Simulation summary

Formula & Space group & Case & Method & Remark & Result & measured \\
\hline
orthorhombic Pd3Ga & #63 & - & r2SCAN meta-GGA & - & average atomic basin volume of palladium from Bader analysis 16.1 Å³; average atomic basin volume of gallium from Bader analysis 10.9 Å³ & - \\
orthorhombic Sr2Pt2Au & #71 & - & r2SCAN meta-GGA & - & ε′(633 nm) -2.1; absorptive part ε_2 of the complex permittivity for 633 nm light 12 & - \\
triclinic Zn3HgW2O8 & #1 & -2.4% uniaxial strain along [001] & PET-MAD-S 1.6 (machine-learned potential) & - & strain energy E_s 1.310 meV/atom; tension-positive uniaxial stress -1.257 GPa & - \\
tetragonal Cu4HfS4 & #121 & - & r2SCAN meta-GGA & - & ΔE_f -0.70 eV atom⁻¹ & - \\
CdGa6GeAs8 & F-43m & - & r²SCAN+rVV10 & - & atomic volume 23.3 Å³/atom & - \\
Zr2Cd & I4/mmm & - & HSEsol & without LO-TO splitting & highest-frequency Γ mode without LO–TO splitting 197 cm^-1 & - \\
tetragonal ordered Cd0.75Zn0.25Te & #121 & tellurium antisite on the zinc site (TeZn), in the growth that favours it most & r²SCAN+rVV10 with HSE06 band edges & further charges may be stable & defect formation energy E^f for a mid-gap Fermi level 1.57 eV & - \\
cubic boron nitride & - & - & r2SCAN meta-GGA & - & high-frequency dielectric constant 4.45; vibrational part of the static dielectric constant 2.48; refractive index n 2.11; optical anisotropy Δn 0.000; reflectivity below the band gap 0.127; optical polarizability 1.50 Å³ per formula unit & electronic permittivity 4.5, refractive index 2.12 (cubic); BN (hexagonal layered (hBN), P63/mmc): size of the birefringence 0.9 (single crystal, at 250 nm, optically negative, imaging spectroscopic ellipsometry) \\
Ta2Mo3 & R-3m & - & r2SCAN meta-GGA & - & average interband dielectric loss factor ε″ over the 800–2500 nm band 42 & - \\
monoclinic Ba2CaSb2 & #14 & - & r²SCAN+rVV10 & - & atomic volume 41.3 Å³/atom & - \\
rhombohedral BiScTe3 & #160 & - & r²SCAN+rVV10 & - & average atomic basin volume of bismuth from Bader analysis 26.9 Å³; average atomic basin volume of scandium from Bader analysis 12.2 Å³; average atomic basin volume of tellurium from Bader analysis 40.8 Å³ & - \\
rhombohedral Zr2GaC & #166 & - & HSEsol & - & density of states within about 0.2 eV of the Fermi energy 0.271 states/eV per atom; average Fermi velocity 6.356 10⁵ m/s & - \\